Laboratory data

As measured, SiO2 (Pbcn, Z = 4, powder) is found to have a volume of the conventional unit cell of 93.53 Å³.

C18H16CoN6O2S2 (P-1, Z = 1, 173 K, diffraction) was studied experimentally, and its volume of the conventional unit cell equals 479.6 Å³.

Pb5(AsO3)3Cl (finnemanite, P63/m, 36 atoms per cell) was studied experimentally, and its volume of the conventional unit cell equals 651 Å³.

As measured, LaTl3 (L1_2, Pm-3m, 4 atoms per cell) is found to have a volume of the conventional unit cell of 110.8 Å³.